Within r2SCAN+U, Ba2Cu2FeF11 in #145 is found to have a Cu–F nearest-neighbor distance of 1.87 angstrom, a Fe–F nearest-neighbor distance of 1.90 angstrom and a Ba–F nearest-neighbor distance of 2.65 angstrom. Within r2SCAN meta-GGA, YPd5As in #123 is found to have a Pd–As nearest-neighbor distance of 2.52 angstrom and an Y–Pd nearest-neighbor distance of 2.88 angstrom. Within r2SCAN meta-GGA, Sc3In2N5 in Immm is found to have a static relative permittivity of 42.9. CuAlSe2 in #160 was studied in r2SCAN meta-GGA, where its elastic stiffness C11 equals 115 GPa, its elastic stiffness C12 equals 55.9 GPa, its elastic stiffness C13 equals 31.3 GPa, its elastic stiffness C33 equals 103 GPa, its elastic stiffness C44 equals 21.3 GPa and its elastic stiffness C14 equals -8.0 GPa. Mg4CdS5 in P3m1 was studied in r2SCAN meta-GGA, where its ordinary refractive index equals 2.008 and its refractive index nc (E ∥ c) equals 2.019. NiCuZnGa in #99 was studied in r2SCAN meta-GGA, where its Ni 3d contribution to N(EF) in states per eV per Ni atom equals 0.51, its Cu 3d contribution to N(EF) in states per eV per Cu atom equals 0.080, its Zn 3d contribution to N(EF) in states per eV per Zn atom equals 0.009, its Ga 4s contribution to N(EF) in states per eV per Ga atom equals 0.067 and its Ga 4p contribution to N(EF) in states per eV per Ga atom equals 0.27. La4BiAs2 in #63 was studied in r2SCAN+rVV10, where its Js equals 0.049 T and its spin polarization at the Fermi level equals -3 %. Within r2SCAN meta-GGA, the (0001) surface of TbMn6Sn6 in P6/mmm (ending in half a plane of Sn over Sn) is found to have a perpendicular relaxation of the outermost tin atoms away from the slab's central plane of 0.07 angstrom. Within r2SCAN meta-GGA, ScIn2N3 in #164 (-2.25% (0001) biaxial strain) is found to have a theoretical direct gap Eg,dir of 1.690 eV. FeBiO4 in #88 (6 GPa) was studied in r2SCAN+rVV10, where its total magnetic moment per atom equals 0.52 Bohr magnetons per atom. Within r2SCAN+rVV10 shifted to the HSE06 gap, InSeBr in #12 is found to have a long-wavelength refractive index of 2.27, a clamped-ion dielectric permittivity ε(∞) of 5.17, an index of refraction n for 589 nm light of 2.43, a static electronic birefringence of 0.039, a birefringence value (Δn) at λ = 589 nm of 0.051 and a direct absorption edge (α = 1 μm⁻¹) of 2.38 eV. Within r2SCAN+rVV10 with HSE06 band edges, the P_i defect in In2AsP in #122 (in the growth regime where the defect forms most readily) is found to have a formation energy with the Fermi level at midgap of 2.54 eV. V5Ga in #65 was studied in r2SCAN meta-GGA, where its plasma frequency equals 2.84 eV, its root-mean-square Fermi velocity equals 2.31 ×10⁵ m/s, its λ × ρ0 equals 15.3 ×10⁻¹⁶ Ω m², its smallest intraband plasma frequency equals 1.91 eV, its maximum Drude plasma frequency equals 3.76 eV and its resistivity–mean free path product along the best axis equals 8.57 ×10⁻¹⁶ Ω m². Within HSE06 hybrid DFT, AgTaO3 in R-3c is found to have a theoretical direct gap Eg,dir of 3.300 eV. Within r2SCAN+U, MnZrNbO6 in P42nm is found to have a volume of 11.8 Å³ per atom. Within r2SCAN+rVV10, NaCl(001) covered by Co(0001) (remark: this method failed a lab check: a work of adhesion's change between two substrates) is found to have a work of interfacial separation per unit area of 0.43 J/m², a work of adhesion Wad (at most 2γ_metal) of 0.43 J/m² and a Young–Dupré contact angle of 146 °. Within r2SCAN+SOC, enargite-type Cu3PSe4 (remark: The undoped crystal's own electrons and holes change the coefficient by 10 μV/K or more up to 10¹⁹ per cm³ at 600 K and up to 10²⁰ at 900 K, and the second set's often at heavier doping and lower temperature too. Those values, of which some even have their sign reversed, hang on the gap, and on giving electrons and holes the same relaxation time. r2SCAN usually makes a gap too narrow. HSE06 gives these bands a gap of 1.02 eV) is found to have an a-axis electrical conductivity per relaxation time σ/τ of the undoped material at 300 K of 0.0030 ×10¹⁸ per Ω m s, an a-axis electrical conductivity per relaxation time σ/τ of the undoped material at 600 K of 0.20 ×10¹⁸ per Ω m s, an a-axis electrical conductivity per relaxation time σ/τ of the undoped material at 900 K of 1.2 ×10¹⁸ per Ω m s, an intrinsic b-axis conductivity per unit relaxation time (σb/τ) at T = 300 K of 0.0021 ×10¹⁸ per Ω m s, an intrinsic b-axis conductivity per unit relaxation time (σb/τ) at T = 600 K of 0.11 ×10¹⁸ per Ω m s and an intrinsic b-axis conductivity per unit relaxation time (σb/τ) at T = 900 K of 0.55 ×10¹⁸ per Ω m s. LaMgB in #63 was studied in r2SCAN meta-GGA, where its theoretical energy band gap equals 0.00 eV. MgCu2SiSSe3 in #8 (+0.8% (001) biaxial strain) was studied in DFT (PBEsol), where its theoretical direct gap Eg,dir equals 0.972 eV. Within r2SCAN meta-GGA, the 99Ru Mössbauer effect in NbRuGa in #189 is found to have a ⟨δ⟩ relative to Ru metal of -0.12 mm/s. Pt in #225 (+1.5% (111) biaxial strain) was studied in r2SCAN meta-GGA, where its near-Fermi-level density of states (DOS, window half-width ≈ 0.2 eV) equals 1.705 states/eV per atom, its mean carrier speed at the Fermi energy equals 4.336 10⁵ m/s, its orientationally averaged unscreened plasma frequency equals 8.896 eV, its ħω_p,ab equals 8.648 eV, its ωp ∥ c equals 9.373 eV and its bulk resistivity × MFP, directional mean equals 3.688 10⁻¹⁶ Ω m². Experiment gives unstrained Pt (Fm-3m) a plasma energy of 6.6 eV (300 K, infrared Drude fit) and a plasma energy of 5.1 eV. Experiment gives unstrained Pt (fcc, Fm-3m) a plasma energy of 5.15 eV (optical). Within r2SCAN meta-GGA, Sr2MgCu4Ge3 in #115 is found to have a bulk modulus B0 of 73 GPa. FeCo2Ni in #119 (+0.8% (001) biaxial strain) was studied in MEAM (force field), where its volume equals 11.4 Å³ per atom. Within r2SCAN meta-GGA, the 197Au Mössbauer effect in Au2ZrAl in #225 is found to have a quadrupole splitting (QS) at the Au site of 0.00 mm/s. IrGe in #62 was studied in r2SCAN0, where its formation enthalpy equals -0.50 eV atom⁻¹. Experiment gives IrGe (Pnma) a formation enthalpy of -66.2 kJ/mol, or -0.343 eV per atom (by direct synthesis calorimetry). Mg2ZrCo9 in #166 was studied in r2SCAN meta-GGA, where its total magnetic moment per atom equals 1.15 Bohr magnetons per atom. SrAu2Sn2 in #129 was studied in r2SCAN meta-GGA, where its reflectivity (450 nm) equals 47 %, its reflectivity (550 nm) equals 50 %, its reflectivity (633 nm) equals 57 % and its reflectivity (650 nm) equals 58 %. Within r2SCAN meta-GGA, MoRh6Ir2 in #12 is found to have a Mo 4d contribution to N(EF) in states per eV per Mo atom of 0.52, a Rh 4d contribution to N(EF) in states per eV per Rh atom of 0.87 and an Ir 5d contribution to N(EF) in states per eV per Ir atom of 0.95. Within r2SCAN meta-GGA, Ta6CoGa2 in #189 is found to have an elastic stiffness C11 of 346 GPa, an elastic stiffness C12 of 126 GPa, an elastic stiffness C13 of 164 GPa, an elastic stiffness C33 of 293 GPa and an elastic stiffness C44 of 115 GPa. Within PET-OMat-S (machine-learned potential), NbMo5Pt2 in #115 is found to have a lowest q = 0 optical phonon frequency ν_opt (minus sign if imaginary) of 77.81 cm^-1. SnGe4Se4Te in R3m was studied in r2SCAN+rVV10, where its lattice constant a equals 4.022 angstrom, its c-axis length equals 52.73 angstrom, its density equals 5.749 g/cm^3 and its mean distance to the closest neighbouring atom equals 2.713 angstrom. Within HSE06 hybrid DFT, Ba2YVO6 in #225 is found to have a theoretical smallest valence-to-conduction band separation at the same k-point of 2.89 eV and a theoretical band-gap energy (incl. SOC) of 2.83 eV.